Simulation summary

compound & space group & case & method & remark & result & experiment \\
\hline
TiMn2GaN & P4/mmm & - & DFT (r2SCAN) & - & density 6.16 g/cc; energy relative to competing phases 213 meV/atom; atomization energy per atom 4.43 eV atom⁻¹; density of states at the Fermi energy 0.62 per eV per atom & - \\
AgFeOF2 & Ima2 & - & r2SCAN+U & - & density 6.06 g/cc; energy relative to competing phases 34 meV/atom & - \\
ordered AlP0.25As0.75 & I-42m & - & PET-OMAD-S (machine-learned potential) & - & lowest q = 0 optical phonon frequency ν_opt (minus sign if imaginary) 94.12 cm-1; average lattice thermal conductivity at 300 K 40.52 W m⁻¹ K⁻¹; κ_L perpendicular to c at 300 K 41.79 W m⁻¹ K⁻¹; c-axis lattice thermal conductivity at 300 K 37.98 W m⁻¹ K⁻¹; Tr(κ_L)/3 at 300 K with zero isotopic mass variance 40.52 W m⁻¹ K⁻¹ & - \\
GdLu3O6 & R3 & - & DFT-PBE & - & magnetization M 0.70 Bohr magnetons per atom & - \\
scandium carbodiimide & C2/m & - & r2SCAN+rVV10 & - & ε_s 11.2 & - \\
ZrCo3B2 & P6/mmm & - & DFT-PBE & - & bulk elastic modulus 247 GPa & - \\
indium(III) sulfide & R-3c & - & hybrid DFT (HSE06) & - & theoretical minimum direct band gap 1.70 eV; density 4.89 g/cc; energy relative to competing phases 28 meV/atom & In2S3 (β, I41/amd): density = 4.63 g/cm³ (300 K); In2S3 (β, tetragonal, spinel type, I41/amd): smallest direct gap = 2.03 eV \\
zinc-blende ZnO & - & +1.2% uniaxial strain along [110] & Tersoff (force field) & - & energy difference ΔE with respect to the unstrained lattice 0.462 meV/atom; uniaxial stress (+ tensile, − compressive) 0.784 GPa & - \\
MgBe2Se3 & Cc & - & DFT (r2SCAN) & - & density 3.88 g/cc; energy relative to competing phases 53 meV/atom; atomization energy per atom 3.88 eV atom⁻¹ & - \\
Hf2Pd & I4/mmm & - & RPBE & - & formation energy per atom -0.51 eV atom⁻¹ & - \\
LN & P4mm & - & revPBE & doubtful: it relaxed to a cell whose proportions differ from the given one's by over 8% & atomic volume 13.5 Å³/atom & LiNbO3 (R3c): volume = 10.61 Å³/atom (293 K, diffraction) \\
rhombohedral bismuth(III) selenide & - & two-dimensional (2D) nanosheet, 3 layers & PBE+D3(BJ) & - & cleavage energy E_cl 0.41 J m-2 & - \\
BaCaAu2Ge2 & P-3m1 & no spin & DFT (r2SCAN) & - & elastic shear modulus 34.3 GPa; E 86.8 GPa & - \\
CuTaS2 & Pnma & - & DFT (r2SCAN) & - & bulk elastic modulus 110 GPa & - \\
Mg2TiO3(TeO3) & R-3 & - & r2SCAN+rVV10 & - & elastic shear modulus 41 GPa; E 101 GPa & - \\
marcasite-type FeSe2 & Pnnm & -1.2% biaxial strain in the (100) plane & PET-MAD-S 1.6 (machine-learned potential) & - & atomic volume 16.3 Å³/atom & unstrained FeSe2 (Pnnm): volume = 16.48 Å³/atom (50 K, diffraction) \\
Cu2ZnO4 & I4_1/a & - & DFT (r2SCAN) & - & density 6.30 g/cc; energy relative to competing phases 71 meV/atom; atomization energy per atom 3.81 eV atom⁻¹ & - \\
Y2ScGaN4 & R-3m & - & DFT-PBEsol & - & lowest q = 0 optical phonon frequency ν_opt (minus sign if imaginary) 77.19 cm-1; average lattice thermal conductivity at 300 K 4.288 W m⁻¹ K⁻¹; κ_L perpendicular to c at 300 K 5.023 W m⁻¹ K⁻¹; c-axis lattice thermal conductivity at 300 K 2.818 W m⁻¹ K⁻¹; Tr(κ_L)/3 at 300 K with zero isotopic mass variance 4.293 W m⁻¹ K⁻¹ & - \\
silicon carbide & P-6m2 & two-dimensional (2D) nanosheet, 2 layers & rev-vdW-DF2 & - & cleavage energy E_cl 0.47 J m-2 & - \\
indium oxyhydroxide & Cmc2_1 & - & DFT (r2SCAN) & - & theoretical bandgap energy 2.50 eV & InO(OH) (phase not stated): band gap = 3.7 eV \\
FeHfTa2O8 & P2 & - & DFT-PBE & - & highest magnetic moment on any atom 3.33 μB; net magnetization 0.00 T; magnetic energy difference ΔE = E_other − E_FM (lowest-energy other order) -3 meV per magnetic atom & - \\
CdHgSSe & P3m1 & - & PET-OMAD-S (machine-learned potential) & - & atomic volume 26.7 Å³/atom & - \\
CsRu2Sb2 & I4/mmm & - & r2SCAN, for the best-conducting or the mean polarisation & above a zero of ε1 at 1.15 eV that is too damped to count & energy ħω_pl of the lowest plasma resonance (highest-conductivity or mean polarisation) 19.09 eV & - \\
NaBaAs & P-62m & - & DFT (r2SCAN) & - & density 4.29 g/cc; energy relative to competing phases -85 meV/atom; atomization energy per atom 3.07 eV atom⁻¹ & - \\